Calculated properties

| formula | space group | case | theory | remark | result | experiment |
|---|---|---|---|---|---|---|
| AlF6La | Fm-3m | +2% uniaxial strain along [110], other dimensions held | HSE06+BSE | doubtful | ground-state direct-exciton binding energy 2.858 eV; lowest dipole-allowed exciton energy 6.481 eV; index of refraction n at a wavelength of 589 nm accounting for electron-hole attraction 1.412 | - |
| ordered MoS0.5SeTe0.5 | C2/m | two-dimensional crystal, 1 layer | HSE06+BSE | - | ground-state direct-exciton binding energy 0.499 eV; lowest dipole-allowed exciton energy 1.567 eV | - |
| CsF6NaSe | P312 | - | HSE06+BSE | - | ground-state direct-exciton binding energy 2.409 eV; lowest dipole-allowed exciton energy 3.452 eV; index of refraction n at a wavelength of 589 nm accounting for electron-hole attraction 1.603 | - |
| BaHfO8P2 | P-3m1 | - | HSE06+BSE | - | ground-state direct-exciton binding energy 1.057 eV; index of refraction n at a wavelength of 589 nm accounting for electron-hole attraction 1.791 | - |
| Sr2LaTaO6 | C2/m | - | HSE06+BSE | doubtful | ground-state direct-exciton binding energy 0.728 eV; lowest dipole-allowed exciton energy 4.878 eV; index of refraction n at a wavelength of 589 nm accounting for electron-hole attraction 2.133 | - |
| F6MoNi | R-3 | -1.2% uniaxial strain along [0001] | evGW+BSE | - | ground-state direct-exciton binding energy 3.281 eV; lowest dipole-allowed exciton energy 3.898 eV | - |
| BaCaV2O7 | C2 | - | HSE06+BSE | - | ground-state direct-exciton binding energy 2.227 eV; lowest dipole-allowed exciton energy 3.490 eV; index of refraction n at a wavelength of 589 nm accounting for electron-hole attraction 1.948 | - |
| In2TiF6 | P-3m1 | +0.8% uniaxial strain along [1-100] | HSE06+BSE | - | ground-state direct-exciton binding energy 0.990 eV; lowest dipole-allowed exciton energy 3.012 eV; index of refraction n at a wavelength of 589 nm accounting for electron-hole attraction 2.174 | - |
| CdMoO6Te | P-42_1m | - | HSE06+BSE | - | ground-state direct-exciton binding energy 0.746 eV; lowest dipole-allowed exciton energy 3.719 eV; index of refraction n at a wavelength of 589 nm accounting for electron-hole attraction 2.374 | - |
| Mg5O6Zn | P-3m1 | at 20 GPa | HSE06+BSE | - | ground-state direct-exciton binding energy 0.720 eV; index of refraction n at a wavelength of 589 nm accounting for electron-hole attraction 1.810 | - |
| ordered InI0.5Cl0.5Br2 | P1 | - | HSE06+BSE | - | ground-state direct-exciton binding energy 1.102 eV | - |
| polar orthorhombic zirconium oxide | - | -3% biaxial strain in the (010) plane | HSE06+BSE | - | ground-state direct-exciton binding energy 0.552 eV; lowest dipole-allowed exciton energy 5.301 eV; index of refraction n at a wavelength of 589 nm accounting for electron-hole attraction 2.349 | unstrained ZrO2 (phase not stated): refractive index 2.13 |
| ordered Hf0.5Ti0.5GeO4 | I-4 | at 2 GPa | HSE06+BSE | - | ground-state direct-exciton binding energy 0.629 eV; lowest dipole-allowed exciton energy 3.737 eV; index of refraction n at a wavelength of 589 nm accounting for electron-hole attraction 2.312 | - |
| stillwellite-type lead borophosphate | - | +2.4% biaxial strain in the (10-10) plane | HSE06+BSE | - | ground-state direct-exciton binding energy 0.757 eV; lowest dipole-allowed exciton energy 5.199 eV; E_onset (α = 10 μm⁻¹) 5.165 eV; R at 589 nm 10.57 %; index of refraction at 589 nm 1.964 | - |
| C4H3N3 | Pc | +4.5% uniaxial strain along [001], other dimensions held | HSE06+BSE | - | ground-state direct-exciton binding energy 2.379 eV; lowest dipole-allowed exciton energy 3.700 eV; index of refraction n at a wavelength of 589 nm accounting for electron-hole attraction 1.834 | - |
| H2Rb2S | I4/mmm | - | HSE06+BSE | - | ground-state direct-exciton binding energy 1.003 eV; lowest dipole-allowed exciton energy 3.244 eV; index of refraction n at a wavelength of 589 nm accounting for electron-hole attraction 2.087 | - |
| COS | R3m | at 2 GPa | HSE06+BSE | - | ground-state direct-exciton binding energy 3.216 eV; lowest dipole-allowed exciton energy 4.953 eV; index of refraction n at a wavelength of 589 nm accounting for electron-hole attraction 1.901 | COS (R3m): refractive index 1.574 (film, at 670 nm, 50 K, two-angle laser interferometry) |
| Br6SrTh | R-3 | - | HSE06+BSE | doubtful | ground-state direct-exciton binding energy 1.614 eV; lowest dipole-allowed exciton energy 4.006 eV; index of refraction n at a wavelength of 589 nm accounting for electron-hole attraction 1.972 | - |
| cubic perovskite caesium magnesium chloride | Pm-3m | - | HSE06+BSE | - | ground-state direct-exciton binding energy 0.724 eV; lowest dipole-allowed exciton energy 4.969 eV; index of refraction n at a wavelength of 589 nm accounting for electron-hole attraction 1.848 | - |
| LaLuO3 | R-3 | - | HSE06+BSE | doubtful | ground-state direct-exciton binding energy 0.543 eV; index of refraction n at a wavelength of 589 nm accounting for electron-hole attraction 2.100 | - |
| AgCdPS4 | I-4 | - | G0W0+BSE | - | ground-state direct-exciton binding energy 0.374 eV; lowest dipole-allowed exciton energy 3.697 eV; index of refraction n at a wavelength of 589 nm accounting for electron-hole attraction 2.424 | - |
| FO2RbSe | P2_1/m | - | HSE06+BSE | - | ground-state direct-exciton binding energy 2.877 eV; lowest dipole-allowed exciton energy 2.344 eV | - |
| AlB2N3 | Cmc2_1 | +3% biaxial strain in the (001) plane, other dimensions held | HSE06+BSE | - | ground-state direct-exciton binding energy 0.381 eV; index of refraction n at a wavelength of 589 nm accounting for electron-hole attraction 2.194 | - |
| CaO3 | Aea2 | - | HSE06+BSE | - | ground-state direct-exciton binding energy 2.482 eV | - |